With PET-OMAD-S (machine-learned potential), we obtain for AlAg in P-3m1 an entropy at 298.15 K of 71.46 J/(mol K). With r²SCAN+rVV10, harmonic, we obtain for Pb2Bi2HgTe5 in P-3m1 a ratio of the lowest phonon gap's upper edge to its lower (1 if there is no gap) by r2SCAN of 1, a zero-point energy by r2SCAN of 13.3 meV per atom and a vibrational entropy at 298 K by r2SCAN of 546 J/(mol K). With PET-OMAD-S (machine-learned potential), we obtain for AuScSi in F-43m a lowest optical phonon at the zone centre (negative if imaginary) of 220.1 cm⁻¹, a mean linear thermal expansion coefficient at 300 K of 9.025 10⁻⁶/K, a mean Grüneisen parameter at 300 K of 1.655, a heat capacity at constant pressure at 300 K of 69.42 J/(mol K) and an entropy at 298.15 K of 92.79 J/(mol K). Calculations on ZnPd₅Mg₂B₂ in P4/mbm with PBEsol, quasi-harmonic to first order, at constant pressure, with the electrons' part, if any yield a heat capacity at constant pressure at 300 K by PBEsol of 231 J/(mol K). With DFT-PBE, we obtain for rocksalt calcium telluride (CaTe) a mean linear thermal expansion coefficient at 300 K of 16.82 10⁻⁶/K, a mean Grüneisen parameter at 300 K of 1.529, a heat capacity at constant pressure at 300 K of 49.52 J/(mol K) and an entropy at 298.15 K of 83.20 J/(mol K). Measurements on it find a standard entropy of 80.8 J/(mol K) (298 K). Calculations on ordered Cs₀.₂₅K₀.₇₅H in Pm-3m with DFT-PBEsol (remark: doubtful) yield a mean linear thermal expansion coefficient at 300 K of 41.98 10⁻⁶/K, a mean Grüneisen parameter at 300 K of 1.255, a heat capacity at constant pressure at 300 K of 41.60 J/(mol K) and an entropy at 298.15 K of 59.86 J/(mol K). With PBEsol, harmonic, we obtain for half-Heusler CuMgSb in F-43m (element: Sb) a ratio of the lowest phonon gap's upper edge to its lower (1 if there is no gap) by PBEsol of 1.27, a zero-point energy by PBEsol of 29.4 meV per atom, a vibrational entropy at 298 K by PBEsol of 104.1 J/(mol K), a harmonic heat capacity at 298 K by PBEsol of 70.8 J/(mol K), a mean frequency of Sb's vibrations by PBEsol of 118 cm⁻¹ and a root-mean-square displacement of Sb along one axis at 298 K by PBEsol of 0.086 Å. Calculations on KYS2 in R-3m with PET-OMAD-S (machine-learned potential) yield a lowest optical phonon at the zone centre (negative if imaginary) of 102.5 cm⁻¹, a mean linear thermal expansion coefficient at 300 K of 16.48 10⁻⁶/K, a thermal expansion coefficient across the c axis at 300 K of 14.92 10⁻⁶/K, a thermal expansion coefficient along the c axis at 300 K of 19.59 10⁻⁶/K, a mean Grüneisen parameter at 300 K of 1.404 and a heat capacity at constant pressure at 300 K of 95.52 J/(mol K). With DFT (LDA), we obtain for epsilon-titanium dihydride (TiH2) a lowest optical phonon at the zone centre (negative if imaginary) of 1175 cm⁻¹, a mean linear thermal expansion coefficient at 300 K of 5.082 10⁻⁶/K, a mean Grüneisen parameter at 300 K of 1.088, a heat capacity at constant pressure at 300 K of 27.303 J/(mol K) and an entropy at 298.15 K of 26.529 J/(mol K). In experiments on it, the heat capacity is 30.12 J/(mol K) (295 K, quoted literature value) and the standard entropy is 29.7 J/(mol K) (298.15 K). In experiments on TiH2 (Fm-3m), the linear thermal expansion coefficient is 12.53 10⁻⁶/K (powder, 303 to 673 K, in-situ EXAFS). With PET-OMAD-S (machine-learned potential), we obtain for MgBNi₃ in Pm-3m a lowest optical phonon at the zone centre (negative if imaginary) of 81.20 cm⁻¹, a mean linear thermal expansion coefficient at 300 K of 10.57 10⁻⁶/K, a mean Grüneisen parameter at 300 K of 1.591, a heat capacity at constant pressure at 300 K of 105.90 J/(mol K) and an entropy at 298.15 K of 132.60 J/(mol K). With PET-OMAD-S (machine-learned potential), we obtain for face-centered cubic gold (Au) (under an applied pressure of 3 GPa) a mean linear thermal expansion coefficient at 300 K of 15.12 10⁻⁶/K, a mean Grüneisen parameter at 300 K of 3.277, a heat capacity at constant pressure at 300 K of 25.57 J/(mol K) and an entropy at 298.15 K of 47.03 J/(mol K). In experiments on Au (Fm-3m) at ambient pressure, the Grüneisen parameter is 2.95 (295 K, thermodynamic definition) and the standard entropy is 47.4 J/(mol K) (298.15 K, evaluated compilation). In experiments on Au (fcc, Fm-3m) at ambient pressure, the linear thermal expansion coefficient is 14 10⁻⁶/K (298 K) and the heat capacity is 25.6 J/(mol K) (293 K). Calculations on NbKO₂ in P6₃/mmc with PET-OMAD-S (machine-learned potential) yield an entropy at 298.15 K of 78.32 J/(mol K). Calculations on CoBe₅ in F-43m with DFT-PBEsol yield a lowest optical phonon at the zone centre (negative if imaginary) of 294.1 cm⁻¹, a mean linear thermal expansion coefficient at 300 K of 10.78 10⁻⁶/K, a mean Grüneisen parameter at 300 K of 1.401, a heat capacity at constant pressure at 300 K of 103.50 J/(mol K) and an entropy at 298.15 K of 76.80 J/(mol K). With DFT-PBEsol, we obtain for SnAg₃ in Pm-3m a lowest optical phonon at the zone centre (negative if imaginary) of 89.04 cm⁻¹, a mean linear thermal expansion coefficient at 300 K of 20.82 10⁻⁶/K, a mean Grüneisen parameter at 300 K of 2.786 and a heat capacity at constant pressure at 300 K of 103.84 J/(mol K). In the lab, SnAg3 (Pmmn) shows a linear thermal expansion coefficient of 22.2 10⁻⁶/K (289 to 509 K). Calculations on Ru₂CaP₂ in I4/mmm with PBEsol, quasi-harmonic to first order, at constant pressure, with the electrons' part, if any yield a heat capacity at constant pressure at 300 K by PBEsol of 112.5 J/(mol K). With PET-OMAD-S (machine-learned potential), we obtain for anatase-type stannic oxide (SnO2) a lowest optical phonon at the zone centre (negative if imaginary) of 141.8 cm⁻¹, a mean linear thermal expansion coefficient at 300 K of 4.302 10⁻⁶/K, a thermal expansion coefficient across the c axis at 300 K of -1.515 10⁻⁶/K, a thermal expansion coefficient along the c axis at 300 K of 15.94 10⁻⁶/K, a mean Grüneisen parameter at 300 K of 0.840 and a heat capacity at constant pressure at 300 K of 57.18 J/(mol K). Experiment gives SnO2 (P42/mnm) a linear thermal expansion coefficient of 3.76 10⁻⁶/K (295 to 923 K). Experiment gives SnO2 (cassiterite, P42/mnm) a heat capacity of 52.6 J/(mol K) (298.15 K). Experiment gives SnO2 (rutile, P42/mnm) a linear thermal expansion coefficient of 4 10⁻⁶/K (in the basal plane), a linear thermal expansion coefficient of 3.7 10⁻⁶/K (along c) and a Grüneisen parameter of 0.892 (298 K, thermodynamic, from measured expansion, bulk modulus and heat capacity). Calculations on zincblende boron phosphide (BP) in F-43m with PET-OMAD-S (machine-learned potential) yield a mean linear thermal expansion coefficient at 300 K of 2.765 10⁻⁶/K, a mean Grüneisen parameter at 300 K of 0.610, a heat capacity at constant pressure at 300 K of 30.26 J/(mol K) and an entropy at 298.15 K of 21.52 J/(mol K). When BP (F-43m) is measured, the linear thermal expansion coefficient is 2.9 10⁻⁶/K (300 K), the heat capacity is 30.25 J/(mol K) (zincblende, 298.15 K) and the standard entropy is 27 J/(mol K). Calculations on CsCl-type rhodium aluminide (RhAl) with DFT-PBEsol yield a mean linear thermal expansion coefficient at 300 K of 8.595 10⁻⁶/K, a mean Grüneisen parameter at 300 K of 1.943, a heat capacity at constant pressure at 300 K of 45.44 J/(mol K) and an entropy at 298.15 K of 50.18 J/(mol K). Calculations on KBaAu4 in P6/mmm (element: Au) with a learned potential, harmonic, at constant volume, on a structure that the potential relaxed and DFT didn't yield a harmonic heat capacity at 298 K by a learned potential of 147.6 J/(mol K). Calculations on Rh₂NaAs₂ in I4/mmm (element: Na) with PET-MAD, harmonic, at constant volume, on a structure that the potential relaxed and DFT didn't yield a harmonic heat capacity at 298 K by a learned potential of 118.0 J/(mol K). With r²SCAN, harmonic, at constant volume, we obtain for ScCo3C in Pm-3m a harmonic heat capacity at 298 K by r2SCAN of 104.5 J/(mol K). Calculations on AlBNSb in R3m with PET-OMAD-S (machine-learned potential) yield a lowest optical phonon at the zone centre (negative if imaginary) of 113.3 cm⁻¹, a mean linear thermal expansion coefficient at 300 K of 4.481 10⁻⁶/K, a thermal expansion coefficient across the c axis at 300 K of 2.470 10⁻⁶/K, a thermal expansion coefficient along the c axis at 300 K of 8.504 10⁻⁶/K, a mean Grüneisen parameter at 300 K of 0.787 and a heat capacity at constant pressure at 300 K of 72.80 J/(mol K). With DFT-PBEsol, we obtain for GaBP2 in P3m1 an entropy at 298.15 K of 75.40 J/(mol K). With PET-OMAD, anharmonic (SCPH), at 300 K (on a structure that the potential relaxed and DFT didn't), we obtain for NbRbCl₆ in R-3 (temperature: 300) a volume at 300 K by SCPH in a learned potential of 30.26 Å³ per atom and a vibrational entropy at 300 K by SCPH in a learned potential of 335.2 J/(mol K).